{"formula": "rhombohedral CsSnCl₃", "sg": "R3m, #160", "xc": "r²SCAN", "electronic part of the relative permittivity (εel)": 4.51}
{"formula": "A15 V₃Ir", "xc": "GGA-PBEsol", "remark": "doubtful", "density of states within about 0.2 eV of the Fermi energy [states/eV per atom]": 0.718}
{"formula": "monoclinic Hg₂WO₄", "sg": "P2/c, #13", "xc": "r2SCAN+rVV10", "largest principal effective mass of holes [m0]": 4.76, "separation ΔE between the top valence band and the next lower band at the hole band edge [eV]": 0.87, "minimum energy separation to the next conduction band for states near the CBM [eV]": 0.33, "minimum splitting between the top two valence bands near the VBM [eV]": 0.68, "abs(Ec↑ − Ec↓) [eV]": 0.00, "absolute VBM offset between spin channels [eV]": 0.00}
{"formula": "zinc-blende ZnSe", "sg": "F4̄3m, #216", "experimental value": "longitudinal speed of sound 4.58 km/s, transverse speed of sound 2.46 km/s, Debye temperature 273 K (cubic, 300 K)", "xc": "PET-OMAD-S (machine-learned potential)", "longitudinal sound speed in the polycrystalline material [km/s]": 4.311, "speed of sound (shear waves, polycrystal) [km/s]": 2.282, "θD from the mean sound velocity [K]": 269.5}
{"formula": "rhombohedral NaPaN₂", "sg": "R3̄m, #166", "xc": "r2SCAN+rVV10", "E_form [eV atom⁻¹]": -1.46}
{"formula": "cubic Lu₂NiIr", "sg": "Fm3̄m, #225", "xc": "GGA-PBEsol", "total magnetic moment per atom [μB per atom]": 0.00}
{"formula": "rhombohedral ZrIBr", "sg": "R3̄m, #166", "xc": "r2SCAN+rVV10", "exfoliation energy [meV Å⁻²]": 17.1}
{"formula": "monoclinic ordered AgTe₀.₅Se₀.₅S", "sg": "Cc, #9", "xc": "HSEsol", "total magnetic moment per atom [μB per atom]": 0.00}
{"formula": "pyrite-type MgTe₂", "xc": "GGA-PBEsol", "remark": "without LO-TO splitting", "highest optical phonon frequency at Γ [1/cm]": 227}
{"formula": "triclinic HfSn₂OF₆", "sg": "P1̄, #2", "xc": "r2SCAN+rVV10", "calculated minimum direct band gap [eV]": 3.61}
{"formula": "hexagonal Na₃Sb", "sg": "P6₃/mmc, #194", "case": "under biaxial strain of -1% in the (0001) plane", "experimental value": "Na3Sb (hexagonal, P63/mmc): band gap 1.1 eV (n-type photocathode)", "xc": "rSCAN", "calculated electronic band gap [eV]": 0.87}
{"formula": "tetragonal KCr₂F₆", "sg": "P4mm, #99", "xc": "r2SCAN+U", "E_form [eV atom⁻¹]": -2.95}
{"formula": "trigonal La₂RuI₂", "sg": "P3̄m1, #164", "xc": "r2SCAN+rVV10", "E_form [eV atom⁻¹]": -1.00}
{"formula": "Li2CaSiO4", "sg": "I-42m", "xc": "HSE", "calculated minimum direct band gap [eV]": 7.73}
{"formula": "rock-salt NaF", "case": "1.5 GPa", "experimental value": "NaF (Fm-3m) at ambient pressure: band gap 11.5 eV (approximate value)", "xc": "B3LYP", "calculated minimum vertical band gap [eV]": 8.855}
{"formula": "InBN2", "sg": "P-4m2", "case": "+0.5% biaxial strain in the (001) plane", "xc": "PBEsol on HSE06 bands with spin–orbit coupling", "mean mobility of electrons over crystal directions at 300 K [cm²/(V s)]": 701.2, "average electron mobility in the strained plane at 300 K [cm²/(V s)]": 716.2, "μn (300 K, normal to strain plane) [cm²/(V s)]": 671.2, "μp at 300 K (isotropic average) [cm²/(V s)]": 86.48, "300 K average hole mobility in the plane of the applied strain [cm²/(V s)]": 88.92, "component of the hole mobility tensor normal to the strained plane at 300 K [cm²/(V s)]": 81.60}
{"formula": "tetragonal ZnB₂S₄", "sg": "I4̄, #82", "case": "temperature: 300, doping: 19", "xc": "a constant relaxation time in r2SCAN", "thermoelectric power from the band structure alone for 10¹⁹ electrons/cm³ at 300 K [μV/K]": -228, "Seebeck coefficient at 300 K and a hole concentration of 10¹⁹ cm⁻³ in the constant relaxation time approximation [μV/K]": 482}
{"formula": "rhombohedral SrTi₂SnO₆", "sg": "R3m, #160", "xc": "r2SCAN with independent particles and HSE06's gap, where absorption reaches 1 per μm", "remark": "by direct transitions alone, 0.31 eV above the indirect gap", "absorption onset (α = 1 μm⁻¹) [eV]": 2.88}
{"formula": "tetragonal CaFe₂O₄", "sg": "I4̄, #82", "experimental value": "CaFe2O4 (Pnma): density 4.68 g/cm³", "xc": "GGA-PBE", "ρ [g/cc]": 3.33, "energy above the lowest-energy combination of other phases [meV/atom]": -2, "cohesive energy (E_coh) [eV atom⁻¹]": 5.25}
{"formula": "WS₂ with a MoS₂ content of 25% and niobium doping of 10^16 cm⁻³, for a growth temperature of 1025 °C and an anion share of 1", "xc": "VASP (PBEsol with hybrid band edges)", "common logarithm of the number of holes per cubic centimeter": 15.69, "log10 of the solid solubility limit in atoms/cm³": 20.42, "supersaturation of the dopant [eV]": -1.78}
{"formula": "orthorhombic CaCoSi", "sg": "Pnma, #62", "xc": "r²SCAN", "ρ [g/cc]": 4.29, "cohesive energy (E_coh) [eV atom⁻¹]": 4.15}
{"formula": "rhombohedral ordered Sc₀.₂₅In₀.₂₅Al₀.₅N", "sg": "R3m, #160", "xc": "PET-MAD-S 1.6 (machine-learned potential)", "remark": "without LO-TO splitting", "highest optical phonon frequency at Γ [1/cm]": 748}
{"formula": "hexagonal Pd₆AlBBi", "sg": "P6̄, #174", "case": "neutral Bᵢ defect, 27 atoms per supercell, pure elements as reference", "xc": "rev-vdW-DF2", "remark": "doubtful: it includes the strain energy of another functional's geometry", "formation energy [eV]": 0.50}
{"formula": "wurtzite InSb", "sg": "P6₃mc, #186", "experimental value": "InSb (F-43m): highest zone-centre phonon 179.5 cm⁻¹ (300 K, THz-TDS and far-FTIR reflectivity)", "xc": "PET-OMAD-S (machine-learned potential)", "remark": "without LO-TO splitting", "highest optical phonon frequency at Γ [1/cm]": 174}